YVO4 (I41/amd): theory against experiment

C66. Calculations give 17.6 GPa with r2SCAN. In the lab it is 16.2 GPa (zircon, 300 K, ultrasonic).

Heat capacity at 300 K. Calculations give 111.8 J/(K mol YVO4) with PBEsol, 111 J/(K mol YVO4) with r²SCAN, quasi-harmonic to first order, at constant pressure, with the electrons' part, if any, 110.8 J/(K mol YVO4) with r2SCAN and 112.2 J/(K mol YVO4) with PET-OMAD-S (machine-learned potential). Experiment gives 104 J/(mol K) (heat capacity, single crystal, 300 K) and 115 J/(mol K) (heat capacity, zircon, 298 K).

Pressure slope of the gap. Calculations give 7.1 meV/GPa with r2SCAN. Measurements give 18.7 meV/GPa (by optical absorption, on a single crystal).